NaCl3 (Pnma) was studied in r2SCAN+rVV10, where its net spin moment equals 0.00 μ_B/atom.
ThPtIn (P-62m) was studied in PBEsol, where its electrical resistivity due to phonon scattering at room temperature along the least resistive direction equals 31.47 μΩ·cm, its maximum-to-minimum directional resistivity ratio equals 1.92, its electron-phonon resistivity at 77 K in the Ziman approximation equals 10.02 μΩ·cm, its temperature coefficient of the phonon-limited resistivity at room temperature equals 0.34 % per K, its electron momentum relaxation time at room temperature (Drude model) equals 13.6 fs and its DFT-PBEsol intraband plasma frequency equals 2.80 eV.
NaGeP (R3m) was studied in r2SCAN (remark: without LO-TO splitting), where its ω_max(Γ) equals 368 1/cm.
Na4HCl3 (Pm-3m) was studied in PBEsol, where its ΔEf equals -1.39 eV per atom.
Within HSE06, BaHI (P4/nmm) is found to have a calculated bandgap energy of 3.67 eV.
NO2Cl (P2_1) was studied in optB86b-vdW, where its volume equals 17.9 Å3/atom.
Ag2CdGeO4 (Pmn2_1) was studied in r2SCAN, where its clamped-ion permittivity ε∞ computed with the r2SCAN functional equals 5.27.
Within r2SCAN, SrZn2Ge2O7 (Pmn2_1) is found to have a calculated bandgap energy of 3.22 eV.
Within LDA, AlBAs2 (P-4m2) (4 GPa) is found to have a calculated bandgap energy of 0.55 eV.
Within PBEsol, LiISe3 (P6_3) is found to have a bulk modulus of 6 GPa.
Within r2SCAN, Hf3MoN4 (P-6m2) is found to have an elastic constant C33 of 541.9 GPa, an elastic constant C44 of 82.48 GPa, a Poisson's ratio νH in the Hill approximation of 0.305, a polycrystalline longitudinal sound velocity of 6.008 km s⁻¹, a polycrystalline shear wave velocity of 3.183 km s⁻¹ and a Debye characteristic temperature from elastic data of 473.5 K.
Within HSE06, SbI3 (C2/m) is found to have a calculated smallest valence-to-conduction band separation at the same k-point of 2.33 eV. Measurements on SbI3 (R-3) find a band gap of 2.3 eV.
BiSiSe3 (R-3) was studied in r2SCAN+rVV10, where its net spin moment equals 0.00 μ_B/atom.
Within AMSET in r2SCAN with spin-orbit coupling, tetragonal TlInTe2 (temperature: 300, carriers: electrons, doping: 19) is found to have a Seebeck coefficient calculated with AMSET at room temperature and an electron concentration of 10¹⁹ cm⁻³ of -220 μV K⁻¹.
Within PBEsol, NaHg (Cmmm) is found to have a ΔEf of -0.24 eV per atom. In the lab, NaHg (Cmcm) shows a formation enthalpy of -47.3 kJ/mol, or -0.245 eV/atom (powder, 291 K, calorimetry).
Within PET-OMat-S (machine-learned potential), Pd2CuSb (P3m1) (remark: without LO-TO splitting) is found to have an ω_max(Γ) of 209 1/cm.
L12 Ag3Au (at the lattice parameters of Ag3In) was studied in WC (remark: doubtful), where its electronic DOS in a window of about ±0.2 eV centered on the Fermi energy equals 0.320 states/eV per atom.
Within SevenNet-l3i5 (machine-learned potential), RbYS2 (R-3m) ((0001) biaxial strain, ε = +0.8%) is found to have a total energy per atom referenced to zero strain of 0.943 meV atom⁻¹ and a mean in-plane normal stress in the tension-positive convention of 0.675 GPa.
LiTlCu2O4 (P4_2/mmc) was studied in r2SCAN, where its mass per unit volume equals 7.65 g/cm^3, its energy above the lowest-energy combination of other phases equals 107 meV atom⁻¹, its cohesion energy equals 3.76 eV per atom and its N(EF) equals 0.23 per eV per atom.
Sm2NiSb4 (P-4m2) was studied in r2SCAN (remark: 4f moments left out), where its net spin moment equals 0.00 μ_B/atom.
Within r2SCAN+U, KSrCoF6 (P-1) is found to have a mass per unit volume of 4.18 g/cm^3 and an energy above the lowest-energy combination of other phases of 35 meV atom⁻¹.
Within r2SCAN, Ga-III (I4/mmm) (no spin) is found to have a volume of 17.8 Å3/atom. Experiment gives Ga (Cmcm) a volume of 18.63 Å³/atom (220 K, diffraction).
Within PBE+D3(BJ), a sheet of TiZrNTe2 (R3m) (3 layers) is found to have a cleavage energy Ecl of 0.64 J/m^2.
Within PBE, LaSc3O6 (P6_3/m) is found to have a net spin moment of 0.00 μ_B/atom.
PrRu3B2 (P6/mmm) was studied in r2SCAN, where its mass per unit volume equals 9.55 g/cm^3, its energy above the lowest-energy combination of other phases equals 49 meV atom⁻¹ and its N(EF) equals 0.63 per eV per atom.
Within PBE, NaLaTi2O6 (Imma) is found to have a mass per unit volume of 4.42 g/cm^3, an energy above the lowest-energy combination of other phases of 306 meV atom⁻¹ and a cohesion energy of 6.19 eV per atom.
ordered Cd0.5Hg0.5S (P-4m2) ((001) biaxial strain, ε = -2.25%) was studied in PBE, where its total energy per atom referenced to zero strain equals 3.976 meV atom⁻¹ and its mean in-plane normal stress in the tension-positive convention equals -1.043 GPa.
Within isotropic Eliashberg theory in PBEsol, Ti2Re (P-3m1) is found to have a superconducting critical temperature Tc from the isotropic Eliashberg equations of 0.4 K.
ScHfCu2 (Fm-3m) was studied in r2SCAN, where its net spin moment equals 0.00 μ_B/atom.
K2TeOF4 (Cmcm) was studied in r2SCAN, where its volume equals 17.5 Å3/atom. When it is measured, the volume is 17.95 Å³/atom (diffraction).
Y2MoO3(SeO3)3 (P-1) was studied in r2SCAN, where its calculated bandgap energy equals 3.22 eV.
HfSnN2 (P4/nmm) was studied in HSE06, where its calculated bandgap energy equals 0.80 eV.